Calculated properties

Within r2SCAN, NbFe4Pt5 (space group No. 123) is found to have a net magnetic moment μ of 0.00 μ_B/atom.
Ca2SrZr2O7 (space group I4/mmm) was studied in r2SCAN, where its ρ equals 4.465 g/cm3, its ⟨d_NN⟩ equals 2.149 Å, its lattice parameter a equals 4.124 Å and its Zr-site bond length averaged over the 6 nearest neighbours equals 2.067 Å.
Within r2SCAN, Bi2GaO6 (space group No. 136) is found to have a net magnetic moment μ of 0.00 μ_B/atom.
Rb2Pu(BO3)2 (space group No. 166) was studied in r²SCAN+U, where its enthalpy of formation equals -2.79 eV atom⁻¹.
In7Te10 (space group R32) was studied in HSE06, where its ion-clamped dielectric constant equals 8.05, its refr. index equals 2.84, its birefringence equals 0.104, its reflectivity below the band gap equals 0.229 and its electronic part of the polarisability (α_el) equals 103 Å³ per formula unit.
LaBi2Sb2 (space group Cmcm) was studied in r²SCAN+rVV10, where its PDOS(E_F) of lanthanum 5d orbitals per eV per atom of La equals 0.27, its PDOS(E_F) of lanthanum 4f orbitals per eV per atom of La equals 0.072, its PDOS(E_F) of bismuth 6s orbitals per eV per atom of Bi equals 0.026, its PDOS(E_F) of bismuth 6p orbitals per eV per atom of Bi equals 0.44, its PDOS(E_F) of antimony 5s orbitals per eV per atom of Sb equals 0.019 and its PDOS(E_F) of antimony 5p orbitals per eV per atom of Sb equals 0.23.
Within HSE06, B2SbAs (space group No. 8) (uniaxial [100] strain of +1%) is found to have a longest As–X distance (X = first-shell neighbor) of 2.178 Å and a mean transverse strain ε_trans of -0.149 %.
Within r2SCAN, the 99Ru Mössbauer effect in Ti4VRu3 (space group No. 47) is found to have a mean isomer shift δ with respect to metallic ruthenium of 0.05 mm/s.
Within r2SCAN, LiBeAsO4 (space group No. 82) is found to have a ⟨V_Bader⟩(Li) of 3.3 Å³, a ⟨V_Bader⟩(Be) of 1.3 Å³, a ⟨V_Bader⟩(As) of 7.5 Å³ and a ⟨V_Bader⟩(O) of 15.5 Å³.
Within r2SCAN, Ti8Nb6Al (space group R-3) is found to have a single-crystal elastic constant C15 of 2.7 GPa.
palladium diarsenide (space group No. 15) was studied in r2SCAN, where its energy offset between the first and second valence bands equals 0.38 eV.
AgInSSe (space group I212121) was studied in r2SCAN, where its enthalpy of formation equals -0.56 eV atom⁻¹.
RuIrGa2 (space group P4/mmm) was studied in r2SCAN, where its PDOS(E_F) of ruthenium 4d orbitals per eV per atom of Ru equals 0.72, its PDOS(E_F) of iridium 5d orbitals per eV per atom of Ir equals 0.25, its PDOS(E_F) of gallium 4s orbitals per eV per atom of Ga equals 0.035 and its PDOS(E_F) of gallium 4p orbitals per eV per atom of Ga equals 0.095.
Cd5Pb3Sn2Se4Te6 (space group C2) was studied in PET-OMAD-S (machine-learned potential), where its average volume per atom equals 27.8 Å³/atom.
Within r2SCAN, Ca6Mg2Ir (space group No. 225) is found to have a number of electrons outside the atoms per formula unit of 0.74.
Mn5B3 (space group No. 140) was studied in r2SCAN, where its one-dimensional rms displacement of Mn atoms at 298 K equals 0.054 Å and its one-dimensional rms displacement of B atoms at 298 K equals 0.067 Å.
Within r²SCAN+D3(BJ)-ATM, 2H-YCuO2 (space group No. 194) (under uniaxial strain of +1.6% in the [0001] direction, other dimensions fixed) is found to have a frequency of the lowest Γ-point optical mode (negative values denote imaginary frequencies) of 44.05 cm-1, a relative permittivity ε_r (electronic contribution, averaged over directions) of 4.611, a long-wavelength index of refraction (isotropic average) of 2.147 and a signed birefringence (n_ε − n_ω) of -0.143.
Nb2Co3Ir (space group No. 194) was studied in r2SCAN, where its maximum ρλ over the transport axes equals 19.1 ×10⁻¹⁶ Ω m².
CoCuAl2 (space group No. 67) was studied in MS0, where its computed energy gap equals 0.00 eV.
YPSe3 (space group No. 14) was studied in r²SCAN+rVV10, where its computed lowest direct bandgap equals 1.54 eV.
Within PBEsol, triclinic CaGe2O5 (biaxially strained by +1% in the (100) plane) is found to have a frequency of the lowest Γ-point optical mode (negative values denote imaginary frequencies) of 98.53 cm-1.
Within r2SCAN, Ca2Co4B4ON (space group Cmmm) (-1.2% uniaxial strain along [100]) is found to have a frequency of the lowest Γ-point optical mode (negative values denote imaginary frequencies) of 178.6 cm-1.
K2ZrTeSe2 (space group No. 63) was studied in r²SCAN+rVV10, where its energy above the convex hull equals 5 meV per atom, its cohesive energy (E_coh) equals 4.08 eV atom⁻¹, its ρ equals 3.79 g/cm3 and its energy of formation including the spin-orbit interaction equals -1.459 eV atom⁻¹.
CaZrBi2 (space group No. 166) was studied in r²SCAN+rVV10, where its real relative permittivity (n² − k²) at 633 nm equals 5.3 and its imaginary part of the dielectric constant at a wavelength of 633 nm equals 7.9.
Within r2SCAN, Hf2Ni (space group C2/m) is found to have a ⟨V_Bader⟩(Hf) of 17.8 Å³ and a ⟨V_Bader⟩(Ni) of 18.8 Å³.
Within r²SCAN with HSE06 band edges, the Ir/CdS (0001) metal-semiconductor junction (remark: this method failed a lab check: a barrier's change between two contacts on one III–V crystal; this method failed a lab check: a barrier's change between two nitrides or other such compounds on Si or Ge) is found to have a Schottky barrier to the conduction band of -0.62 eV and a Schottky barrier to the valence band of 2.78 eV.
Within r2SCAN, La11Rh4Ag9 (space group Cmmm) is found to have a ⟨V_Bader⟩(La) of 23.7 Å³, a ⟨V_Bader⟩(Rh) of 23.9 Å³ and a ⟨V_Bader⟩(Ag) of 28.7 Å³.
the Rb2CdO2 (001) surface (space group No. 60) (6.3 Å thick) was studied in SG4, where its E_vac − E_CBM equals 1.04 eV.
Within r²SCAN+rVV10 with HSE06 band edges, SiO2 (100) [P41212] with an YGe (010) overlayer (remark: this method failed a lab check: a barrier's change between two metals on one substrate) is found to have a Schottky barrier to the conduction band of 2.67 eV and a Schottky barrier to the valence band of 4.88 eV.
copper manganese antimonide (space group No. 216) was studied in r2SCAN, where its normalized volume derivative of the magnetic moment, (V/M)(dM/dV) equals 0.28 and its bulk modulus (K) equals 83.6 GPa. Experimentally, it has a bulk modulus of 58.2 GPa (powder, synchrotron XRD in a diamond anvil cell).
Electron transport in Ca3MoO6 (space group No. 12) was studied in HSE06 + SOC, where its max. power factor/τ (Seebeck magnitude ≥ 100 μV/K, T = 300 K) equals 14 ×10¹⁰ W/(m K² s).
Na2Mo3Te3O16 (space group No. 5) was studied in r2SCAN, where its NN Mo–O separation equals 1.72 Å, its NN Te–O separation equals 1.86 Å and its NN Na–O separation equals 2.33 Å.